formula  symmetry  system  functional  remark  result  experiment
alpha-phosphorus(V) nitride  C2/c  free holes  r2SCAN+SOC  -  Seebeck coefficient α for a doping density of 1e+18/cm³ at 300 K 499 uV/K; Seebeck coefficient α for a doping density of 1e+19/cm³ at 300 K 304 uV/K; Seebeck coefficient α for a doping density of 1e+20/cm³ at 300 K 130 uV/K  -
Ni$_{5}$Pd  Cmmm  -  r²SCAN  -  formation energy from the elements 0.03 eV atom⁻¹  -
TlAg(SeO$_{3}$)$_{2}$  C2/c  -  r²SCAN  -  Se 4p orbital occupancy per atom 2.1; DOS-weighted average of E − E$_{VBM}$ over occupied Se 4p states -5.39 eV; O 2p orbital occupancy per atom 4.8; DOS-weighted average of E − E$_{VBM}$ over occupied O 2p states -3.33 eV  -
MgGaAlO$_{4}$  P4$_{1}$22  -  r²SCAN  -  root-mean-square displacement of oxygen along the c axis at 298 K 0.063 Å; rms displacement of O perpendicular to c at 298 K 0.062 Å  -
SrZr$_{2}$VN$_{5}$  Cmc2$_{1}$  -  r²SCAN  -  formation energy from the elements -1.44 eV atom⁻¹  -
clinopyroxene CaZnGe2O6  C2/c  -  r2SCAN+SOC  -  SOC-induced valence-band spin splitting 0.00 meV; valence-band spin-splitting constant 0.00 eV Å; conduction band spin-splitting energy 0.00 meV; spin-splitting strength α in the conduction band 0.00 eV Å  -
Rh$_{2}$RuIrSe$_{8}$  P2/m  -  r²SCAN  -  formation energy from the elements -0.42 eV atom⁻¹  -
a-ZrO$_{2}$ with a Mo$_{3}$La overlayer  -  -  r2SCAN with HSE06 band edges  a learned potential made the glass; doubtful  p-type Schottky barrier height 4.30 eV  -
BaV$_{4}$O$_{6}$  P4/mmm  -  r²SCAN  -  elastic stiffness constant C$_{33}$ 330.1 GPa; elastic stiffness constant C$_{44}$ 125.5 GPa; Hill-averaged Poisson ratio 0.234; polycrystalline longitudinal sound velocity 8.096 km s⁻¹; transverse wave speed c$_{T}$ in a polycrystalline solid 4.770 km s⁻¹; Debye characteristic temperature from elastic data 709.0 K  -
beta-tin(II) sulfide  Cmcm  -  GW (G0W0@HSE06)  -  calculated E$_{g}$ 0.77 eV  SnS (Pnma): band gap 1.01 eV (powder, diffuse reflectance spectroscopy)
Sr$_{2}$Pd$_{4}$GeP$_{3}$  P-4m2  -  r²SCAN  -  Ge quadrupolar coupling constant C$_{Q}$ (absolute value) 64.3 MHz; max. NQR freq. (Ge) 10.7 MHz  -
C$_{11}$H$_{8}$IN$_{3}$O$_{2}$  P-1  -  r2SCAN+rVV10  -  electric field gradient V$_{zz}$ at I 115 ×10²¹ V/m²; quadrupole asymmetry parameter for iodine 0.04; I quadrupolar coupling constant C$_{Q}$ (absolute value) 1915 MHz; max. NQR freq. (I) 574 MHz  -